DFT results

[vdW-DF-cx] B2 thallium(I) bromide: cell volume per atom = 30.4 Å^3/atom [observed: volume = 31.52 Å³/atom (diffraction)]